Reported measurements

| composition | unit cell volume, measured |
|---|---|
| SnH4S2O10 (P21/c, 34 atoms per cell, 293 K, diffraction) | 369.3 Å³, or 10.86 Å³ per atom |
| C5H6O7Y (P-1, 38 atoms per cell, 295 K, diffraction) | 378.2 Å³, or 9.95 Å³ per atom |
| Mn2PHO3F2 (Pnma, 36 atoms per cell, 100 K, diffraction) | 426.8 Å³, or 11.86 Å³ per atom |
| Tl2Ge2Se5 (C2/c, Z = 8, diffraction) | 2099 Å³, or 29.15 Å³ per atom |